PET-OMAD-S (machine-learned potential) run on GaAl2PN2 [P3m1] finished: Voigt–Reuss–Hill shear modulus = 64.60 GPa, Young's modulus E in the Hill approximation = 166.5 GPa, elastic stiffness constant C11 = 212.6 GPa, elastic stiffness constant C12 = 89.22 GPa, elastic stiffness constant C13 = 71.92 GPa, elastic stiffness constant C33 = 301.9 GPa
r²SCAN+rVV10 run on Ba₄Ge₄H [Pmc2₁] finished: net magnetic moment μ = 0.0 μB per atom
PET-OMAD-S (machine-learned potential) run on B2 GaRu [Pm3̄m] finished: cell volume per atom = 13 Å³/atom; vs measured: volume = 13.64 Å³/atom (diffraction)
DFT-PBEsol run on W2IrCu [Pmm2], on the lattice of W2IrPt finished: D(E) averaged from about 0.2 eV below to about 0.2 eV above E_F = 0.671 states/eV per atom, average electron speed at the Fermi level = 3.897 10⁵ m/s, polarization-averaged intraband plasma energy = 4.802 eV, product of resistivity and electron mean free path, averaged over directions = 10.04 10⁻¹⁶ Ω m²
DFT-r2SCAN run on Li₂NaPb [Fm3̄m] finished: crystal density = 4.76 g/cc, E_hull (compound itself excluded from the hull) = 13 meV per atom, crystal binding energy relative to isolated atoms = 2.09 eV atom⁻¹, density of states at the Fermi level = 0.41 per eV per atom
DFT-r2SCAN run on Y7Fe14Co8 [Fm-3m] finished: crystal density = 6.77 g/cc, crystal binding energy relative to isolated atoms = 4.63 eV atom⁻¹, density of states at the Fermi level = 0.603 per eV per atom
r²SCAN+rVV10, from the Fermi surface run on BI₅Sc₄ [C2/m] finished: mean plasma energy ħω_p = 1.71 eV
DFT-HSE06 run on K2IBr3 [R-3m] finished: theoretical minimum direct band gap = 2.90 eV
DFT-HSE06 run on alpha-CdSO4 [Pmn21] finished: theoretical minimum direct band gap = 5.44 eV
DFT-PBEsol run on Se₂SnZn [Pm] finished: cell volume per atom = 26 Å³/atom
optB86b-vdW run on GeNiTiV(100) surface [Pmn2₁], 6.3 Å thick finished: D(E) averaged from about 0.2 eV below to about 0.2 eV above E_F = 1.125 states/eV per atom, DOS spin polarization near E_F = 18.33 %, largest local magnetic moment (spin contribution) = 1.557 μ_B
r²SCAN+rVV10 run on AsNaO₆Te [P312] finished: bulk elastic modulus = 80 GPa